chromium niobate (CrNbO4) [P2/c] | r2SCAN+U | m_e*: 1.70 m_e
Sc2VGaN [P4/mmm] | r2SCAN meta-GGA | ⟨ε_2^inter⟩ (800–2500 nm): 20
YMgNi4 [F-43m] | r2SCAN meta-GGA | shear modulus: 63 GPa | Young's modulus: 163 GPa
Ca2La2O5 [Cmce] | HSE06 hybrid DFT | formation energy: -3.1 eV atom⁻¹
CaAgBiS3 [P21/m] | r2SCAN meta-GGA | second-order elastic constant C11: 56.9 GPa | second-order elastic constant C12: 27.0 GPa | second-order elastic constant C13: 37.7 GPa | second-order elastic constant C22: 105 GPa | second-order elastic constant C23: 35.2 GPa | second-order elastic constant C33: 90.5 GPa
Ba4AuSb2 [R-3m] | r2SCAN+rVV10 | bulk modulus B_0: 31 GPa
NiAlSn [F-43m], constrained to the NiAlGe lattice | MACE-MPA-0 (machine-learned potential) | bulk modulus B_0: 207 GPa
SrSbF5 [Pbcm] | r2SCAN meta-GGA | electron m* (∥ c): 0.66 m_e | m_e* along a: 0.78 m_e | electron effective mass along b: 0.80 m_e
amorphous Si60B40 at 1.956 g/cm³ | r2SCAN+rVV10 (remark: a learned potential made the glass) | pressure P: -5.6 GPa
Cs2ZrO3 [Cmcm], electrons | r2SCAN + spin-orbit coupling | Seebeck coefficient α for a doping density of 1e+18/cm³ at 900 K: -667 μV K⁻¹ | Seebeck coefficient α for a doping density of 1e+19/cm³ at 900 K: -469 μV K⁻¹ | Seebeck coefficient α for a doping density of 1e+20/cm³ at 900 K: -275 μV K⁻¹ | Seebeck coefficient α for a doping density of 1e+21/cm³ at 900 K: -105 μV K⁻¹
SrZnGe [P-6m2] | r2SCAN meta-GGA | magnitude of C_Q(Zn): 26.5 MHz | highest pure quadrupole resonance frequency of zinc: 7.94 MHz | germanium electric field gradient (V_zz): -1.24 ×10²¹ V/m² | asymmetry parameter of the electric field gradient at Ge: 0.00 | magnitude of C_Q(Ge): 5.89 MHz | highest pure quadrupole resonance frequency of germanium: 0.981 MHz
La2Pt3GaGe4 [P-4m2] | r2SCAN meta-GGA | real part of the relative permittivity at 633 nm: 1.3 | imaginary dielectric function ε_2(633 nm): 18
Sr3Co4Ge4 [I-43m] | r2SCAN meta-GGA | normalized volume derivative of the magnetic moment, (V/M)(dM/dV): 2.41 | bulk modulus: 71.4 GPa
magnesium oxide (MgO) [Fm-3m], Ga_Mg-N_O pair | r2SCAN meta-GGA | charge-state transition level (+1/+2) referenced to the VBM: -0.24 eV | charge-state transition level (0/+1) referenced to the VBM: 0.90 eV | charge-state transition level (−2/0) referenced to the VBM: 5.57 eV
Sc2Ag4Zn5 [Fmmm] | r2SCAN meta-GGA | unscreened Drude plasma frequency ħω_p: 3.96 eV | smallest eigenvalue of the unscreened plasma frequency tensor: 3.45 eV | energy of the lowest-lying plasmon: 10.51 eV | plasmonic quality factor −ε_1/ε_2 at 633 nm: 0.62 | solar absorptance α_s (opaque): 35 % | daylight transmission at 10 nm thickness: 32 %
MgPt2Au [I4/mmm] | r2SCAN meta-GGA | Pt-5d N(E_F) per eV per Pt atom: 0.39 | Au-5d N(E_F) per eV per Au atom: 0.14
double perovskite strontium magnesium tungstate [I4/m] | r2SCAN meta-GGA | κ_ph,a (300 K, r2SCAN BTE): 2.54 W/m·K | BTE-calculated b-direction phonon thermal conductivity κ_ph at 300 K in r2SCAN: 2.54 W/m·K | phonon thermal conductivity along the c axis at 300 K from r2SCAN Boltzmann transport calculations: 3.10 W/m·K | phonon mean free path at which the normalized cumulative κ_L reaches 0.5 (BTE with r2SCAN, T = 300 K): 2.9 nm | isotope-pure κ_ph at T = 300 K, averaged over directions (BTE, r2SCAN): 2.75 W/m·K | four-phonon contribution to the total scattering rate of heat-carrying phonons at 300 K (BTE, r2SCAN): 18.2 %
Sr3Mg3Ag8 [Immm] | r2SCAN meta-GGA | formation energy: -0.2 eV atom⁻¹
ordered Mg0.25Hg0.75S [P-43m] | HSE06 hybrid DFT | a: 5.861 angstrom | mass per unit volume: 6.221 g cm⁻³ | mean nearest-neighbour distance: 2.500 angstrom | mean Mg–neighbor distance (4 nearest neighbors): 2.462 angstrom
NaMnZr2F11 [C2/m] | r2SCAN+U | mean atoms-in-molecules (AIM) basin volume for Na: 8.6 Å3 | mean atoms-in-molecules (AIM) basin volume for Mn: 10.1 Å3 | mean atoms-in-molecules (AIM) basin volume for Zr: 9.5 Å3 | mean atoms-in-molecules (AIM) basin volume for F: 16.2 Å3
La3Pt4Sn4 [Immm] | r2SCAN meta-GGA | unscreened plasma frequency: 3.10 eV | Fermi velocity v_F (rms): 3.78 ×10⁵ m/s | product of resistivity and mean free path: 22.1 ×10⁻¹⁶ Ω m² | minimum plasma frequency: 2.52 eV | ħω_p (max): 3.65 eV | resistivity × MFP along the best axis: 15.6 ×10⁻¹⁶ Ω m²
rutile magnesium fluoride [P42/mnm], (110) facet, 16.4-Å-thick slab | DFT (PBEsol) | calculated band gap: 5.9 eV [observed: bulk MgF2 (P42/mnm): band gap = 12.4 eV (reflectance)]
MnGaGe [I4/mmm] | r2SCAN meta-GGA | normalized volume derivative of the magnetic moment, (V/M)(dM/dV): 1.30 | bulk modulus: 56.2 GPa
CaNiSn3 [Cmmm] | r2SCAN meta-GGA | density of states at the Fermi energy: 0.32 per eV per atom
Zn3STe2 [C222], -2.25% biaxial strain in the (001) plane | HSE06 hybrid DFT | average volume per atom: 23 Å3/atom
CsRbNaSb [P-3m1] | r2SCAN+rVV10 | shortest Na–Sb distance: 3.30 angstrom | shortest Rb–Na distance: 3.77 angstrom | shortest Cs–Sb distance: 3.89 angstrom
CsMnIn2Cl5 [I4/mcm] | r2SCAN+U+rVV10 | mean atoms-in-molecules (AIM) basin volume for Cs: 34.8 Å3 | mean atoms-in-molecules (AIM) basin volume for Mn: 13.7 Å3 | mean atoms-in-molecules (AIM) basin volume for In: 28.9 Å3 | mean atoms-in-molecules (AIM) basin volume for Cl: 31.3 Å3
KRhO2 [R-3m], N substituting for O, 12.5% N | TASK | net magnetic moment of the simulation cell (spin only): 0.999 μ_B | maximum local spin moment: 0.328 μ_B
In2MoO4(TeO3)2 [P21/c], Nb_Mo | HSE06 hybrid DFT | charge-state transition level (−1/+1) referenced to the VBM: 1.55 eV | charge-state transition level (−1/+1) under the CBM: 2.37 eV
BaRh3B2 [P6/mmm] | DFT (PBEsol) | frequency of the lowest Γ-point optical mode (negative values denote imaginary frequencies): 84.31 cm-1
Mn2Ir3B2 [Cmmm] | r2SCAN meta-GGA | max. atomic moment: 3.89 μ_B | magnetisation μ_0M: 0.00 T | spin polarization ratio at the Fermi energy (absolute value): 0.00 % | ferromagnetic stabilization energy relative to the lowest competing magnetic order: -190.1 meV per magnetic atom
Ti2HfNbC4 [P4mm] | r2SCAN meta-GGA | phonon resistivity ρ_ph perpendicular to c at T = 300 K: 22.80 uOhm cm | 300 K lattice-scattering resistivity along c: 17.49 uOhm cm | λ_e-ph: 0.466 | electronic mean free path at T = 300 K: 7.369 nm